First-principles data

| crystal | space group | system | functional | remark | volume [Å³/atom] | experiment |
|---|---|---|---|---|---|---|
| Ca8BiSbTe4Br2 | C222 | - | PET-OMat-S (machine-learned potential) | - | 32.5 | - |
| Y9HgTaWMo4O32 | P2 | - | PBEsol | - | 12.4 | - |
| TiPt5Ga | P4/mmm | - | r²SCAN | - | 15.7 | - |
| CsHoW2O8 | P-3m1 | - | r²SCAN | - | 21.4 | - |
| WIn2OF5 | I4mm | - | PET-OMat-S (machine-learned potential) | - | 20.9 | - |
| ScSn2 | Cmcm | - | LDA | - | 22.1 | - |
| Zr4CS5 | C2/m | - | r²SCAN | - | 19.5 | - |
| MgZnGe2As4 | P222_1 | - | r²SCAN+rVV10 | - | 23.3 | - |
| La3Te2O | C2/m | - | r²SCAN | - | 27.6 | - |
| CrU2S6 | P2_1/c | - | r²SCAN | - | 20.4 | - |
| Zr2ScRh3 | Immm | - | PBEsol | - | 17.2 | - |
| RbNiPuS3 | Cmcm | - | r²SCAN | - | 24.8 | - |
| LaPr3 | I4/mmm | - | r²SCAN | - | 36.9 | - |
| Sc2GeO4 | R-3m | at 6 GPa | PBEsol | - | 11.9 | - |
| Ta4Pt4AlIn3 | P-43m | - | PBEsol | - | 19.4 | - |
| Pd5AgP | P4/mmm | - | r²SCAN | - | 15.3 | - |
| K4SnGeSe2Te2 | Pm | - | HSE06 | - | 38.3 | - |
| Ge2V2O7 | C2/c | - | r²SCAN+U | - | 12.7 | - |
| Hg2Cd4S3Se3 | P3m1 | - | Stillinger-Weber (force field) | - | 26.3 | - |
| wulfenite (PbMoO4) | I41/a | - | r²SCAN+U | - | 15.0 | volume = 14.88 Å³/atom (diffraction) |
| Ti2PtAl3 | P3m1 | - | EAM (force field) | doubtful: it relaxed to a cell whose proportions differ from the given one's by over 8% | 16.5 | - |
| ammonium lanthanum sulfate | P2_1/m | - | r²SCAN | - | 11.1 | - |
| MnRu2Sn | P4/mmm | - | PBEsol | - | 14.6 | - |
| Sr2ZrTe4 | Pbam | - | r²SCAN+rVV10 | - | 34.9 | - |